DFT results

## Cu2MoSe4 in P-42m
HSE results
theoretical electronic band gap: 1.35 eV

## NbVRh2Pt2Zn2 in C222
HSE results
theoretical electronic band gap: 0.00 eV

## Cu3Ti2 in I4/mmm
PBEsol+DMFT results
theoretical electronic band gap: 0.00 eV

## YbB6 in Pm-3m
B3LYP results
theoretical electronic band gap: 0.42 eV
experimental value: band gap 0.32 eV (cubic hexaboride (CsCl-type arrangement), single crystal, 30 K, ARPES with K-dosing and non-parabolic dispersion fits)

## F7PSn in P1
r2SCAN+rVV10 results
theoretical electronic band gap: 5.42 eV

## Ce2Rb3S6Tm in C2/m
HSE results
remark: 4f levels left out
theoretical electronic band gap: 3.04 eV

## Al2GaN6Sc3 in Cm
SCAN results
theoretical electronic band gap: 2.69 eV

## Cl6FMnNa4 in I-4m2
HSE results
theoretical electronic band gap: 1.60 eV

## Al2CaNi2 in P4/nmm
r²SCAN results
theoretical electronic band gap: 0.00 eV

## C2H3CdCl2N3S in P2_1/c
HSE results
theoretical electronic band gap: 4.92 eV

## CsF6Ir in P-1
HSE results
theoretical electronic band gap: 2.00 eV

## AgAuIn4 in P4/nbm, SL with (m, n) = (1, 1)
GGA-PBEsol results
theoretical electronic band gap: 0.00 eV

## Ba4O10PtTi2 in Cmce
HSE results
theoretical electronic band gap: 3.70 eV

## F30O6Te7 in R-3
DD-r2SCANH results
theoretical electronic band gap: 7.64 eV

## Sn5HgSe6 in C2/m, (010) surface, 6.3 Å film
HSEsol results
theoretical electronic band gap: 0.00 eV

## C12H34Gd2N2O26P4 in P-1
HSE results
theoretical electronic band gap: 5.56 eV